Calculated properties

[BLYP] bcc vanadium: mean atomic volume = 14 Å³/atom; vs experiment: volume 13.72 Å³/atom (diffraction)
[r2SCAN] cubic H6IrK2Tl in Fm-3m, no. 225: formation energy per atom = -0.3 eV atom⁻¹
[r2SCAN] Ru2ZrSn in Fm-3m: crystallographic density D_x = 10.28 g/cc, E_coh per atom = 6.04 eV atom⁻¹, DOS at the Fermi level = 0.02 per eV per atom
[r2SCAN] tetragonal CoGeS4Zn in I-42m, no. 121: crystallographic density D_x = 3.76 g/cc, energy above the lowest-energy combination of other phases = 27 meV/atom, E_coh per atom = 3.71 eV atom⁻¹
[vdW-DF-cx] CsCl-type lithium auride in Pm-3m, no. 221: magnetic moment = 0.0 Bohr magnetons per atom
[r2SCAN] orthorhombic BaPt5Si3 in Cmcm, no. 63, no spin: mean atomic volume = 18 Å³/atom
[r2SCAN+rVV10] rhombohedral BaS2Sn in R-3m, no. 166: mean atomic volume = 29 Å³/atom; vs experiment: BaS2Sn (P21/c): volume 28.57 Å³/atom (diffraction)
[r2SCAN+U] Mn2TiRuO6 in R-3: crystallographic density D_x = 5.40 g/cc, energy above the lowest-energy combination of other phases = 31 meV/atom, DOS at the Fermi level = 0.14 per eV per atom
[r2SCAN+rVV10] Cs4KInTe4 in I-4: formation energy per atom = -1.1 eV atom⁻¹
[r2SCAN] rhombohedral BN2Sm in R-3m, no. 166: mean atomic volume = 15 Å³/atom
[r2SCAN] B2 RuV in Pm-3m, no. 221, no spin: bulk modulus B = 272 GPa
[r2SCAN+rVV10] MnI2·2H2O in Imm2: magnetic moment = 0.0 Bohr magnetons per atom